First-principles data

Compound; Symmetry; Functional; net spin moment [μ_B/atom]; lab value
V-Co-Rh compound V2Co2Rh; P4/mbm, No. 127; r²SCAN; 0.00; -
Fe-Ir compound FeIr4; C2/m, No. 12; LDA; 0.00; -
manganese titanium selenide Mn2TiSe4; Cm, No. 8; r²SCAN; 0.00; -
marinite Li2Co(SO4)2; -; r²SCAN+U; 0.00; -
Ni3Ir7; C2/m; r²SCAN; 0.49; -
Mg2Sn2SbP3; C2, No. 5; r²SCAN+rVV10; 0.00; -
uranium copper phosphide UCuP2; P4/nmm, No. 129; r²SCAN; 0.62; UCuP2 (I4/mmm): net moment 0.245 μB/atom (by magnetic measurements, on a single crystal)
K2NiF4-type Ba2SnO4; -; r²SCAN; 0.00; -